Ba4CaCu2O6(CO3) [Amm2] | r²SCAN+U | calculated VBM–CBM gap 0.9 eV
Sc3Cu4Ge2 [P-62m] | r²SCAN | calculated VBM–CBM gap 0.0 eV
ZnAlPSe [R3m], +0.8% (0001) biaxial strain | r²SCAN0 | calculated VBM–CBM gap 3.8 eV
ordered TiMnFeGa$_{0.5}$Al$_{0.5}$ [P-4m2] | HSE06 | calculated VBM–CBM gap 0.0 eV
CsLiSiP$_{2}$ [C2/m] | HSE06 | calculated VBM–CBM gap 1.1 eV
ordered GaP$_{0.8}$As$_{0.2}$ [R3m] | B1WC | calculated VBM–CBM gap 2.1 eV [experimental value: GaP0.8As0.2 (alloy, F-43m): band gap = 2.2 eV (300 K)]
bismuth iridium telluride Bi$_{2}$IrTe$_{5}$ [P-3m1] | r²SCAN+rVV10 | calculated VBM–CBM gap 0.0 eV
Tl$_{2}$PaSb$_{2}$S$_{6}$ [C2/m] | r²SCAN+rVV10 | calculated VBM–CBM gap 0.4 eV
LaPbO2Cl [P21/m], (010) surface, 8.2 Å film | HSE06 | calculated VBM–CBM gap 4.1 eV
CdZrF$_{6}$ (cadmium hexafluorozirconate) [P-31c], same cell size and shape as ZnZrF$_{6}$ | r²SCAN | calculated VBM–CBM gap 6.5 eV
C$_{7}$H$_{7}$NO$_{2}$ [P2$_{1}$] | r²SCAN+rVV10 | calculated VBM–CBM gap 3.8 eV
RhCuAl4 [C2/m] | HSE12s | calculated VBM–CBM gap 0.0 eV